First-principles data

compound, symmetry, functional, remark, result, lab value
monoclinic Mn2Pd3Au6, "C2/m, monoclinic", PET-OMat-S (machine-learned potential), -, formation energy -0.19 eV/atom, -
tetragonal AgAuAl2Te4, "I-42m, tetragonal", r²SCAN and r²SCAN+rVV10, signs depend on the cell's orientation, ions' part of the Pockels coefficient (r41) 1.70 pm/V; ions' part of the Pockels coefficient (r63) 0.88 pm/V, -
orthorhombic MgCr2O2(PO4)2, "Fddd, orthorhombic", r²SCAN+U, -, formation energy -2.37 eV/atom, -
TmPt3, Pm-3m, "HSE06, corrected for spin-orbit coupling", -, formation energy -1.15 eV/atom, formation enthalpy -364 kJ/mol (by direct synthesis calorimetry)